* Ba₃Cr₂O₈ (C2/c, no. 15): r2SCAN+U volume 15.7 Å³ per atom; vs experiment: Ba3Cr2O8 (R-3m): volume = 15.74 Å³/atom (diffraction)
* Lu6WO12 (R-3): DFT (PBEsol) volume 12.6 Å³ per atom
* NTa₃ (Immm, no. 71), (103) slab: r2SCAN+rVV10 work function 4.01 eV
* ordered ScHf₀.₂₅Zr₀.₇₅ (C2/m, no. 12): r2SCAN meta-GGA magnetic moment 0.14 μB per atom
* Zr2PdZn2 (C2/m): r2SCAN meta-GGA width of hyperbolic range 0.00 eV, mean interband ε2 from 800 to 2500 nm 48
* Y4ZnSb (F-43m): r2SCAN meta-GGA states at the Fermi level 0.68 per eV per atom
* InIrSe3 (P3): r2SCAN meta-GGA energy above hull 81 meV/atom, cohesive energy 3.87 eV/atom, density 7.56 g/cm³, formation energy with spin-orbit coupling -0.449 eV/atom
* FeSi₃Y (I4mm, no. 107): r2SCAN meta-GGA mean Bader basin volume (Y) 14.4 Å³, mean Bader basin volume (Fe) 14.9 Å³, mean Bader basin volume (Si) 16.3 Å³
* orthorhombic CuGeO3 (Pmma), Mg substituting for Ge, 1 in 6: rVV10 (remark: not the ground state) net spin moment of the cell 4 μB, largest spin moment on one atom 0.565 μB
* Hf2Fe (Fd-3m): r2SCAN meta-GGA states at Fermi level with spin-orbit coupling 0.66 per eV per atom, cohesive energy with spin-orbit coupling 5.61 eV/atom
* GaS₂Te₃Y₆ (C2/m, no. 12): r2SCAN+rVV10 (remark: metallic, and in good metals electrons carry most of the heat) bulk over shear modulus 1.61, longitudinal sound speed 4.86 km/s, transverse sound speed 2.83 km/s, mean sound speed 3.14 km/s, Debye temperature 317 K, minimum lattice thermal conductivity 0.67 W/(m K)
* Bi₆MgNb₃O₁₈ (P1, no. 1): r2SCAN meta-GGA electrons per atom (filled shells, O 2p) 4.9, band centre from the valence band top (filled shells, O 2p) -2.59 eV
* TiSi₂(021) [Cmcm]/pyrochlore La₂Zr₂O₇(110): r2SCAN+rVV10 shortest distance across 1.68 Å, interface dipole 2.15 eV
* BS₂Se₃Y₆ (C2/m, no. 12): r2SCAN meta-GGA absorption of a small sphere in water (400 to 700 nm) 21 μm²/μm³, absorption of a small sphere in water (700 to 1350 nm) 17 μm²/μm³
* non-crystalline FeP (atomic ratio Fe:P = 77:23): r2SCAN meta-GGA (remark: a learned potential made the glass) density 7.061 g/cm³, mean coordination 12.215, mean bond length 2.559 Å, formation energy -0.135 eV/atom
* PbS₂ (P-3m1, no. 164): r2SCAN+rVV10 density 6.18 g/cm³, energy above competing phases 359 meV/atom, cohesive energy 3.17 eV/atom
* O₂S₃Sc₂Sr₂ (C2/m, no. 12): DD-r2SCANH+SOC computed smallest direct gap 3.953 eV
* AuC₂N₇Sr₆ (P2₁2₁2, no. 18): r2SCAN meta-GGA nearest neighbours (C–N) 1.23 Å, nearest neighbours (Au–N) 2.10 Å, nearest neighbours (Sr–N) 2.52 Å
* Ba₃O₃S₄V₂ (P6₃, no. 173): r2SCAN and PBEsol+U static dielectric constant 13.5
* CaF₄H₂ (Fddd, no. 70): r2SCAN meta-GGA mean phonon frequency (Ca) 214 cm-1, mean phonon frequency (H) 1267 cm-1, mean phonon frequency (F) 283 cm-1
* CuInSeS (Cc), at 300 K: r2SCAN meta-GGA frequency below which heat is carried (50%) 28 cm-1, frequency below which heat is carried (90%) 53 cm-1
* ordered In₀.₂₅Al₀.₇₅As₀.₂₅Sb₀.₇₅ (R3m, no. 160): PBEsol+SOC (remark: doubtful: the gap is so narrow that the bands may be crossed or inverted) computed band gap 0.13 eV
* Ba2NpVO6 (C2/m): r2SCAN+U nearest neighbours (V–O) 2.00 Å, nearest neighbours (Np–O) 2.08 Å, nearest neighbours (Ba–O) 2.92 Å
* GeNiO₄Zn (Cmcm, no. 63): r2SCAN+U shifted to the HSE06 gap onset of direct absorption at 1 per μm 4.09 eV, computed onset above band gap 0.53 eV, onset of direct absorption at 10 per μm 4.91 eV, direct absorption at 589 nm 0.00 per μm, efficiency of an ideal solar cell 0.5 μm thick by direct absorption 0.0 %